With r2SCAN, we obtain for Zr4NbN4 (space group I4/m) a hull distance of 56 meV atom⁻¹, an energy of cohesion of 7.05 eV/atom, an electronic density of states at the Fermi level N(E_F) of 0.33 per eV per atom, a bare Sommerfeld coefficient of 7.02 mJ/(mol K²) and a crystal density of 7.29 g/cc.

With r2SCAN, we obtain for Ti5Ir6Zn (space group Immm) a hull distance of 24 meV atom⁻¹, an energy of cohesion of 6.52 eV/atom, an electronic density of states at the Fermi level N(E_F) of 0.72 per eV per atom, a bare Sommerfeld coefficient of 20.3 mJ/(mol K²), a crystal density of 13.79 g/cc and a formation energy with SOC of -0.870 eV/atom.

With r2SCAN, we obtain for CrMn6Ge6 (space group P6/mmm) a hull distance of 56 meV atom⁻¹, an energy of cohesion of 3.64 eV/atom, an electronic density of states at the Fermi level N(E_F) of 0.34 per eV per atom, a bare Sommerfeld coefficient of 10.4 mJ/(mol K²) and a crystal density of 7.42 g/cc.

Calculations on AgInBr5 (space group C2/c) with r2SCAN+rVV10 yield a hull distance of 74 meV atom⁻¹, an energy of cohesion of 2.52 eV/atom, an electronic density of states at the Fermi level N(E_F) of 0.13 per eV per atom, a bare Sommerfeld coefficient of 2.24 mJ/(mol K²) and a crystal density of 4.91 g/cc.

Calculations on AgMg2GeSe4 (space group I-42m) with r2SCAN+rVV10 yield a hull distance of 138 meV atom⁻¹, an energy of cohesion of 3.44 eV/atom, an electronic density of states at the Fermi level N(E_F) of 0.34 per eV per atom, a bare Sommerfeld coefficient of 6.48 mJ/(mol K²) and a crystal density of 4.30 g/cc.

Calculations on Y4Bi2N (space group I4/mmm) with r2SCAN+rVV10 yield a hull distance of 103 meV atom⁻¹, an energy of cohesion of 5.04 eV/atom, an electronic density of states at the Fermi level N(E_F) of 0.71 per eV per atom, a bare Sommerfeld coefficient of 11.69 mJ/(mol K²), a crystal density of 7.41 g/cc and a formation energy with SOC of -1.125 eV/atom.

Calculations on Y6Mg23Bi (space group Fm-3m) with r2SCAN yield a hull distance of 0.0 meV atom⁻¹, an energy of cohesion of 2.37 eV/atom, an electronic density of states at the Fermi level N(E_F) of 0.62 per eV per atom, a bare Sommerfeld coefficient of 44.1 mJ/(mol K²), a crystal density of 2.91 g/cc and a formation energy with SOC of -0.153 eV/atom.

With r2SCAN+rVV10, we obtain for LiNb2Se4 (space group P-3m1) a hull distance of 19 meV atom⁻¹, an energy of cohesion of 4.86 eV/atom, an electronic density of states at the Fermi level N(E_F) of 0.49 per eV per atom, a bare Sommerfeld coefficient of 7.98 mJ/(mol K²) and a crystal density of 6.13 g/cc.

Calculations on Ba8Pd3Cu (space group R-3m) with r2SCAN+rVV10 yield a hull distance of 27 meV atom⁻¹, an energy of cohesion of 3.23 eV/atom, an electronic density of states at the Fermi level N(E_F) of 0.64 per eV per atom, a bare Sommerfeld coefficient of 18.2 mJ/(mol K²) and a crystal density of 4.61 g/cc.

With r2SCAN, we obtain for LaAgZn (space group Pnma) a hull distance of 6 meV atom⁻¹, an energy of cohesion of 3.10 eV/atom, an electronic density of states at the Fermi level N(E_F) of 0.59 per eV per atom, a bare Sommerfeld coefficient of 4.14 mJ/(mol K²) and a crystal density of 7.43 g/cc.

With r2SCAN, we obtain for Sr3Mg2Au4 (space group C2/m) a hull distance of 34 meV atom⁻¹, an energy of cohesion of 3.20 eV/atom, an electronic density of states at the Fermi level N(E_F) of 0.50 per eV per atom, a bare Sommerfeld coefficient of 10.62 mJ/(mol K²), a crystal density of 7.70 g/cc and a formation energy with SOC of -0.707 eV/atom.

Calculations on Pd2Zn3Al2 (space group C2/m) with r2SCAN yield a hull distance of 51 meV atom⁻¹, an energy of cohesion of 3.32 eV/atom, an electronic density of states at the Fermi level N(E_F) of 0.18 per eV per atom, a bare Sommerfeld coefficient of 2.87 mJ/(mol K²) and a crystal density of 7.76 g/cc.

Calculations on La9In2Ga (space group P4/mmm) with r2SCAN yield a hull distance of 30 meV atom⁻¹, an energy of cohesion of 3.94 eV/atom, an electronic density of states at the Fermi level N(E_F) of 1.27 per eV per atom, a bare Sommerfeld coefficient of 35.8 mJ/(mol K²) and a crystal density of 6.73 g/cc.

Calculations on manganese aluminum (MnAl) (space group Pmma) with r2SCAN yield a hull distance of 32 meV atom⁻¹, an energy of cohesion of 3.70 eV/atom, an electronic density of states at the Fermi level N(E_F) of 0.47 per eV per atom, a bare Sommerfeld coefficient of 2.20 mJ/(mol K²) and a crystal density of 4.84 g/cc. Experimentally, MnAl (τ (L1_0), P4/mmm) has a density of 5.2 g/cm³.

Calculations on YZr2Rh3 (space group P4/mmm) with r2SCAN yield a hull distance of 29 meV atom⁻¹, an energy of cohesion of 6.15 eV/atom, an electronic density of states at the Fermi level N(E_F) of 0.77 per eV per atom, a bare Sommerfeld coefficient of 10.92 mJ/(mol K²) and a crystal density of 8.64 g/cc.

Calculations on HfMnNiAl5 (space group I4mm) with r2SCAN yield a hull distance of 60 meV atom⁻¹, an energy of cohesion of 4.46 eV/atom, an electronic density of states at the Fermi level N(E_F) of 0.56 per eV per atom, a bare Sommerfeld coefficient of 10.64 mJ/(mol K²), a crystal density of 5.98 g/cc and a formation energy with SOC of -0.430 eV/atom.

Calculations on Sr5PtAg (space group P2_1/m) with r2SCAN yield a hull distance of 59 meV atom⁻¹, an energy of cohesion of 2.86 eV/atom, an electronic density of states at the Fermi level N(E_F) of 0.71 per eV per atom, a bare Sommerfeld coefficient of 11.76 mJ/(mol K²), a crystal density of 4.39 g/cc and a formation energy with SOC of -0.340 eV/atom.

With r2SCAN, we obtain for SrGaTeO5 (space group C2/c) a hull distance of 115 meV atom⁻¹, an energy of cohesion of 4.57 eV/atom, an electronic density of states at the Fermi level N(E_F) of 0.08 per eV per atom, a bare Sommerfeld coefficient of 1.60 mJ/(mol K²), a crystal density of 5.36 g/cc and a formation energy with SOC of -1.923 eV/atom.

Calculations on Mg2Ir5GaB2 (space group P4/mbm) with r2SCAN yield a hull distance of 0.0 meV atom⁻¹, an energy of cohesion of 6.01 eV/atom, an electronic density of states at the Fermi level N(E_F) of 0.22 per eV per atom, a bare Sommerfeld coefficient of 5.3 mJ/(mol K²), a crystal density of 14.15 g/cc and a formation energy with SOC of -0.562 eV/atom.

With r2SCAN, we obtain for Y3RhPt8 (space group R3m) a hull distance of 86 meV atom⁻¹, an energy of cohesion of 6.19 eV/atom, an electronic density of states at the Fermi level N(E_F) of 0.76 per eV per atom, a bare Sommerfeld coefficient of 21.5 mJ/(mol K²), a crystal density of 14.74 g/cc and a formation energy with SOC of -0.906 eV/atom.

With r2SCAN, we obtain for MoCrFe (space group Imma) a hull distance of 243 meV atom⁻¹, an energy of cohesion of 4.35 eV/atom, an electronic density of states at the Fermi level N(E_F) of 1.03 per eV per atom, a bare Sommerfeld coefficient of 7.26 mJ/(mol K²) and a crystal density of 8.87 g/cc.

With r2SCAN+rVV10, we obtain for Sr4SnBiO (space group Cmcm) a hull distance of 97 meV atom⁻¹, an energy of cohesion of 3.89 eV/atom, an electronic density of states at the Fermi level N(E_F) of 0.52 per eV per atom, a bare Sommerfeld coefficient of 8.54 mJ/(mol K²), a crystal density of 5.29 g/cc and a formation energy with SOC of -1.512 eV/atom.

Calculations on Ti4CSe5 (space group C2/m) with r2SCAN yield a hull distance of 74 meV atom⁻¹, an energy of cohesion of 5.10 eV/atom, an electronic density of states at the Fermi level N(E_F) of 0.47 per eV per atom, a bare Sommerfeld coefficient of 11.2 mJ/(mol K²) and a crystal density of 5.38 g/cc.

With r2SCAN, we obtain for GdPdGe (space group Pmmn) a hull distance of 0.0 meV atom⁻¹, an energy of cohesion of 5.00 eV/atom, an electronic density of states at the Fermi level N(E_F) of 0.31 per eV per atom, a bare Sommerfeld coefficient of 2.22 mJ/(mol K²) and a crystal density of 9.38 g/cc.

With r2SCAN, we obtain for LaAg3Ga (space group Cm) a hull distance of 78 meV atom⁻¹, an energy of cohesion of 3.36 eV/atom, an electronic density of states at the Fermi level N(E_F) of 0.42 per eV per atom, a bare Sommerfeld coefficient of 4.95 mJ/(mol K²) and a crystal density of 8.19 g/cc.

With r2SCAN+rVV10, we obtain for PdTe2 (space group Pnnm) a hull distance of 62 meV atom⁻¹, an energy of cohesion of 3.44 eV/atom, an electronic density of states at the Fermi level N(E_F) of 0.48 per eV per atom, a bare Sommerfeld coefficient of 3.39 mJ/(mol K²), a crystal density of 7.85 g/cc and a formation energy with SOC of -0.281 eV/atom. As measured, PdTe2 (Cd(OH)2 (C6) type, P-3m1) has a density of 8.3 g/cm³ (single crystal, X-ray density). As measured, PdTe2 (P-3m1) has a formation enthalpy of -75.75 kJ/mol (298.15 K, solution calorimetry). As measured, PdTe2 (P-3m1) has a Sommerfeld coefficient of 6 mJ/(mol K²) (from 0.4 to 3 K, from the normal state's heat capacity, on a single crystal).

Calculations on TiAsTe4 (space group C2/m) with r2SCAN+rVV10 yield a hull distance of 58 meV atom⁻¹, an energy of cohesion of 3.36 eV/atom, an electronic density of states at the Fermi level N(E_F) of 0.44 per eV per atom, a bare Sommerfeld coefficient of 6.24 mJ/(mol K²), a crystal density of 6.25 g/cc and a formation energy with SOC of -0.363 eV/atom.

Calculations on Co3Ni6Pt (space group P2_1/m) with r2SCAN yield a hull distance of 53 meV atom⁻¹, an energy of cohesion of 4.78 eV/atom, an electronic density of states at the Fermi level N(E_F) of 1.03 per eV per atom, a bare Sommerfeld coefficient of 24.4 mJ/(mol K²), a crystal density of 10.75 g/cc and a formation energy with SOC of 0.001 eV/atom.

With r2SCAN, we obtain for Ta2Ni3Ga (space group P63/mmc) a hull distance of 32 meV atom⁻¹, an energy of cohesion of 5.79 eV/atom, an electronic density of states at the Fermi level N(E_F) of 0.97 per eV per atom, a bare Sommerfeld coefficient of 13.80 mJ/(mol K²), a crystal density of 12.73 g/cc and a formation energy with SOC of -0.335 eV/atom.

With r2SCAN, we obtain for Y3Co7Si2 (space group R-3m) a hull distance of 88 meV atom⁻¹, an energy of cohesion of 4.88 eV/atom, an electronic density of states at the Fermi level N(E_F) of 0.61 per eV per atom, a bare Sommerfeld coefficient of 17.3 mJ/(mol K²) and a crystal density of 6.99 g/cc.

With r2SCAN, we obtain for Sr2Mn3Bi2O2 (space group I4/mmm) a hull distance of 4 meV atom⁻¹, an energy of cohesion of 3.98 eV/atom, an electronic density of states at the Fermi level N(E_F) of 0.18 per eV per atom, a bare Sommerfeld coefficient of 3.87 mJ/(mol K²), a crystal density of 7.00 g/cc and a formation energy with SOC of -1.351 eV/atom.

Calculations on MnAlSi (space group P4/nmm) with r2SCAN yield a hull distance of 40 meV atom⁻¹, an energy of cohesion of 4.11 eV/atom, an electronic density of states at the Fermi level N(E_F) of 0.30 per eV per atom, a bare Sommerfeld coefficient of 2.10 mJ/(mol K²) and a crystal density of 4.37 g/cc.